Measured properties

Experiment gives SrWO4 (I41/a, Z = 4, powder, X-ray diffraction) a volume of the unit cell of 349.7 Å³.

Experiment gives UBiTe (ZrSiS type, P4/nmm, Z = 2) a volume of the unit cell of 180 Å³.

Experiments find that Pd2Al3 (hexagonal, P-3m1, Z = 1, X-ray diffraction) has a volume of the unit cell of 79.52 Å³.

Experiment gives FeSb(PbO3)2 (Fm-3m, 40 atoms per cell, 300 K, powder X-ray diffraction) a volume of the unit cell of 508.9 Å³.

Experiment gives Sm2Pt2O7 (pyrochlore, Fd-3m, Z = 8, powder) a volume of the unit cell of 1096 Å³.